Simulation summary

* Ba2RhAg2 (C2/m): DFT-r2SCAN shear elastic modulus 11.9 GPa, Young's modulus 31.9 GPa, Poisson ratio 0.34, crystallographic density Dx 6.73 g/cm3, hydrostatic bulk modulus 32.2 GPa, universal anisotropy index A^U 0.45
* rhodochrosite (MnCO3) (R-3c), at 600 K: r²SCAN+U ω at 50% κph accumulation 95 cm-1, ω at 90% κph accumulation 226 cm-1
* AlCo2Ge2Mn (P-3m1): DFT-r2SCAN V/N 13.1 Å3/atom
* CuPdTe3 (P21/m): r²SCAN+rVV10 L* (CIELAB colour) 85, CIELAB a* (+ red, − green) -2, CIE b* 6, CIE 1976 a,b chroma 6
* FeGaLa (C2/m): DFT-r2SCAN electronic DOS at the Fermi energy 0.50 per eV per atom
* CsP3Zn4 (P4/mmm), bismuth on the zinc site, substituted fraction x = 1/16: DFT-r2SCAN lattice parameter along the a axis 4.185 angstrom, unit cell dimension c 10.25 angstrom, average bond length at the dopant site (4 nearest neighbors) 2.731 angstrom, relative change in volume per atom 4.646 %
* InNaS2 (R-3m): DFT-r2SCAN (remark: without LO-TO splitting) highest-frequency Γ mode without LO–TO splitting 292 cm-1 [experiment: InNaS2 (rhombohedral layered, R-3m): highest zone-centre phonon = 293 cm⁻¹ (film, 300 K, Raman)]
* As4Ba2Ir3 (Fmmm): DFT-r2SCAN (remark: metallic, and in good metals electrons carry most of the heat) ratio of bulk modulus to shear modulus 2.20, longitudinal sound velocity vL 3.01 km/s, transverse sound velocity 1.60 km/s, average sound velocity 1.79 km/s, ΘD 185 K, κ_min 0.42 W/mK
* CO5Sc5 (C2/m): DFT-r2SCAN spectral extent of optical hyperbolicity 0.14 eV, mean interband ε″ (800–2500 nm) 1.3
* CaSn5Te6 (C2/m): r²SCAN+rVV10 max. phonon frequency 178 cm-1, highest longitudinal-optic mode frequency at the Brillouin zone centre 176 cm-1, mean phonon frequency 85 cm-1, ΘD from the first moment of the phonon DOS 162 K, widest phononic band gap 31 cm-1, zero-point energy correction 15.7 meV atom⁻¹
* La2ScRh3Ge4 (P-4m2): DFT-r2SCAN closest Rh–Ge contact distance 2.48 angstrom, closest Sc–Ge contact distance 2.70 angstrom, closest La–Ge contact distance 3.26 angstrom
* AlMnNi6 (P4/mmm): DFT-r2SCAN maximum local magnetic moment 3.54 μB, saturation magnetization 0.85 T, spin polarization ratio at the Fermi energy (absolute value) 21 %, lowest energy among non-FM spin configurations, referenced to FM 26 meV per magnetic atom [experiment: Mn0.5Al0.5Ni3 (alloy, Pm-3m): saturation moment per atom = 0.465 μB (Spontaneous magnetisation extrapolated to 0 K)]